r2SCAN+rVV10 gives BiBr3 (space group C2/m) (+0.5% biaxial strain in the (001) plane) an average volume per atom of 36 Å³/atom. Measurements on unstrained BiBr3 (C2/m) find a volume of 36.37 Å³/atom (diffraction).

r²SCAN gives KBa6Nb3O13 (space group P4mm) an average volume per atom of 16 Å³/atom.

r2SCAN+rVV10 gives HgTe (space group F-43m, cubic) an average volume per atom of 35 Å³/atom. In experiments on HgTe (F-43m), the volume is 33.85 Å³/atom (diffraction).

HSE06 gives Zn5Se4Te (space group I-4m2) an average volume per atom of 24 Å³/atom.

r2SCAN+U predicts that CuP2O6 (space group C2/c) has an average volume per atom of 14 Å³/atom.

PBEsol predicts that Ga3P2Sb (space group Cm, monoclinic) has an average volume per atom of 23 Å³/atom.

HSEsol predicts that BaY2ZnO5 (space group Pnma, orthorhombic) has an average volume per atom of 13 Å³/atom. In the lab, BaY2ZnO5 (Pnma) shows a volume of 13.81 Å³/atom (diffraction).

r²SCAN gives BaSe2O (space group P-421m) an average volume per atom of 26 Å³/atom.

r²SCAN predicts that Y2Sc2InN5 (space group C2, monoclinic) has an average volume per atom of 13 Å³/atom.

GFN1-xTB (tight binding) predicts that Ge5Si10C (space group P3m1, trigonal) (ε_biax = -1% in the (0001) plane) has an average volume per atom of 21 Å³/atom.

r2SCAN+rVV10 gives MoTcBr7 (space group P1) an average volume per atom of 31 Å³/atom.

r2SCAN+rVV10 predicts that Ca4SbNTe (space group Cmcm, orthorhombic) has an average volume per atom of 26 Å³/atom.

r²SCAN predicts that Sc2PtSi3 (space group Fmmm, orthorhombic) has an average volume per atom of 17 Å³/atom.

r2SCAN+D3(BJ) predicts that C6H9N3S2 (space group P2_1, monoclinic) has an average volume per atom of 12 Å³/atom.

PBEsol predicts that Mg4Pd3Cu (space group Cmcm) has an average volume per atom of 15 Å³/atom.

rev-vdW-DF2 gives C6H3I3 (space group P2_12_12_1, orthorhombic) (pressurized to 6 GPa) an average volume per atom of 14 Å³/atom. Measurements on C6H3I3 (P212121) at ambient pressure find a volume of 18.62 Å³/atom (161 K, diffraction).